Simulation summary

Compound & Space group & Case & Theory & Remark & Result & expt. \\
\hline
AsBrK₂Li₂ & R3m & under an applied pressure of 0.5 GPa & LDA & - & theoretical band gap 0.21 eV & - \\
AlN₂Y & P3m1 & - & PBE & - & mean atomic volume 14.4 A^3/atom & - \\
Al2SeS & P-6m2 & -1.6% biaxial strain in the (0001) plane & PET-OMat-S+D3(BJ) (machine-learned potential) & - & minimum optical phonon frequency ω_min at the Γ point (imaginary modes negative) 25.41 cm-1 & - \\
wurtzite ZnTe & P63mc & -2.4% biaxial strain in the (0001) plane & PBEsol & doubtful & c-axis κ_lat at 300 K 17.15 W/m-K & unstrained ZnTe (F-43m): thermal conductivity = 18 W/(m K) (300 K) \\
As₂Ba₃O₂Zn₂ & R-3m & - & r²SCAN with independent particles and r²SCAN's gap & - & independent-particle electronic dielectric constant 8.42; spread of the absorption onset energy E_onset between polarisations 0.77 eV & - \\
La2Mn2Si2C & C2/m & - & r²SCAN & - & max. atomic moment 2.78 μ_B; magnetic polarization J 0.00 T; abs((N_↑ − N_↓)/(N_↑ + N_↓)) at E_F 0.0 %; energy of the lowest non-ferromagnetic order relative to the ferromagnetic state -217.4 meV per magnetic atom & - \\
MoSeTe & P-6m2 & - & HSE06@PBE & - & theoretical band gap 1.07 eV & - \\
CaSnAsBr3 & P3m1 & - & r²SCAN+rVV10 & - & crystal density 4.09 g/cm³; energy above the convex hull of competing phases 58 meV atom⁻¹; cohesive energy per atom 3.51 eV/atom & - \\
BrKO₃ & R3m & (0001) biaxial strain, ε = +3.6% & r²SCAN & - & E_strained − E_unstrained 5.185 meV atom⁻¹; mean in-plane normal stress in the tension-positive convention 1.410 GPa & - \\
ScMgRu2 & Fm-3m & - & r²SCAN & - & crystal density 7.22 g/cm³; energy above the convex hull of competing phases 198 meV atom⁻¹; cohesive energy per atom 4.73 eV/atom; Fermi-level density of states 0.86 per eV per atom & - \\
S₂ThY & R-3m & - & phonons alone in PBEsol, at 300 K & - & electron λ_mfp(300 K) 9.7 nm & - \\
BrLa₂O₂ & I4/mmm & - & r²SCAN+D3 & - & max. atomic moment 0.11 μ_B & - \\